First-principles data

[DFT (r2SCAN)] CaSc2O4 (calcium scandium oxide) in Pnma, at 300 K: median group velocity vg of the heat carriers in the most thermally resistive direction = 3.3 km/s, τ_median of heat carriers along the axis of smallest κ = 5.9 ps
[DFT (r2SCAN)] GdH8Mg2Mn in P-3m1: Bader volume averaged over Gd sites = 16.9 Å^3, Bader volume averaged over Mg sites = 5.3 Å^3, Bader volume averaged over Mn sites = 11.5 Å^3, Bader volume averaged over H sites = 8.0 Å^3
[HSEsol] ScCl3 (scandium trichloride) in R-3: volume per atom = 27.8 Å³ per atom [measured: volume 26.11 Å³/atom (293 K, diffraction)]
[DFT (r2SCAN)] Rh6V5Zn in Immm: ΔHf = -0.44 eV/atom
[r²SCAN+rVV10] YIn2GaBr6 in R3: average electron effective mass = 1.60 m0
[r²SCAN+U+rVV10] Br6CaKTi in C2/c: volume per atom = 33.2 Å³ per atom
[r²SCAN+U] HfO6Sc2V in R3: hydrostatic pressure coefficient of the energy gap = -16.1 meV/GPa, calculated band gap volume deformation potential = 2.91 eV, calculated change in the smallest direct energy gap per unit volumetric strain = 2.55 eV, d ln M/d ln V = 0.17, inverse volume compressibility = 180 GPa
[HISS] Ba2CI2N2 in C2/m: average electron effective mass = 0.74 m0
[DFT (r2SCAN)] Ba2O6TaTi in P4/mmm: magnetization M = 0.00 μB per atom
[DFT (r2SCAN)] MgZn11Al in C2/m: EFG Vzz (Mg) = 0.22 ×10²¹ V/m², (Vxx − Vyy)/Vzz at the Mg site = 0.34, magnitude of CQ(Mg) = 1.04 MHz, highest pure quadrupole resonance frequency of magnesium = 0.307 MHz, EFG Vzz (Al) = 0.54 ×10²¹ V/m², (Vxx − Vyy)/Vzz at the Al site = 0.18
[DFT (r2SCAN)] CaO6PdSe in P312: bulk elastic modulus = 121 GPa
[DFT (r2SCAN)] Mg4ScY in F-43m: shortest Mg–Mg bond length = 2.97 Å, dNN(Sc–Mg) = 3.48 Å, dNN(Y–Mg) = 3.49 Å
[DFT (r2SCAN)] Ga3MnSr in Pm-3m: volume per atom = 21.2 Å³ per atom
[r²SCAN+U+rVV10] F12MnSb2 in P-1: rms displacement u_rms of F along [100] at T = 298 K = 0.145 Å, root-mean-square displacement of fluorine atoms along b at 298 K = 0.144 Å, u_rms of F along c at 298 K = 0.146 Å
[DFT (r2SCAN)] Sr2AuIn2 in Amm2: calculated electronic band gap Eg with SOC included = 0.00 eV
[hybrid DFT (HSE06)] a-ZnSnO3, holes trapped by the film itself, mean over sites (remark: this method failed its lab check; a learned potential made the glass): (2+/+) level relative to the valence band maximum = 1.11 eV, (2+/+) level's depth below the conduction band minimum = 1.39 eV, (+/0) level relative to the valence band maximum = 0.72 eV, (+/0) level's depth below the conduction band minimum = 1.78 eV, (2+/0) level relative to the valence band maximum = 0.92 eV, (2+/0) level's depth below the conduction band minimum = 1.59 eV